DFT results

monoclinic Au3Pd4Sn2 [C2/m] / GGA-PBEsol / density of states within about 0.2 eV of the Fermi level 0.308 states/eV per atom
Th3Ni2B2C3 [I4/mmm] / r²SCAN / plasma frequency 3.93 eV / rms Fermi velocity 4.19 ×10⁵ m/s / resistivity times mean free path 15.1 ×10⁻¹⁶ Ω m² / lowest plasma frequency 2.20 eV / highest plasma frequency 4.56 eV / resistivity times mean free path along best axis 11.6 ×10⁻¹⁶ Ω m²
cubic lithium aluminum nitride [Ia-3], N self-interstitial, in the growth environment that most promotes this defect / r2SCAN with HSE06 band edges / formation energy with Fermi level at valence band top (charge -3) 16.09 eV
Y4B3 [P21/c] / r²SCAN / magnetisation 0.00 T / size of the spin polarisation at Fermi level 0.00 % / lead of parallel spins over the best other order -7 meV per magnetic atom
orthorhombic Ag2Sb2Y [Cmcm] / r²SCAN / field gradient Vzz (Y) 1.75 ×10²¹ V/m² / field gradient's asymmetry (Y) 0.15
trigonal HfSe6SnZr [P312], -1.5% equibiaxial strain in (0001) / r2SCAN+D3(BJ) / energy relative to the unstrained cell 4.906 meV/atom / mean in-plane stress, positive in tension -2.066 GPa
monoclinic F56I8MgXe7 [C2/m] / r2SCAN+rVV10 / magnetic moment 0.00 μB per atom
Ga2Te2Se [Cc] / HSE / calculated least direct gap 1.94 eV / calculated band gap with spin-orbit coupling 1.70 eV / calculated least direct gap with spin-orbit coupling 1.70 eV; vs expt.: Ga2Te2Se (defect zincblende, vacancies without long-range order, F-43m): band gap 1.27 eV (optical transmission and reflectance)
monoclinic Ca5Ga2Sn5 [C2/m] / r²SCAN / states at the Fermi level per eV per atom of its element (Ca 3d) 0.33 / states at the Fermi level per eV per atom of its element (Ga 4s) 0.14 / states at the Fermi level per eV per atom of its element (Ga 4p) 0.41 / states at the Fermi level per eV per atom of its element (Sn 5s) 0.039 / states at the Fermi level per eV per atom of its element (Sn 5p) 0.37
CsLiLa2Se4 [Cmcm] / r2SCAN with spin–orbit coupling / valence spin splitting 0.00 meV / valence spin splitting coefficient α 0.00 eV Å / conduction spin splitting 0.00 meV / conduction spin splitting coefficient α 0.00 eV Å
orthorhombic Ca2NiRh2 [Immm] / r²SCAN / Curie Weiss temperature 202 K
Sr2CuZnO2Se2 [P3m1] / r²SCAN / magnetisation 0.046 T / spin polarisation at Fermi level -46 %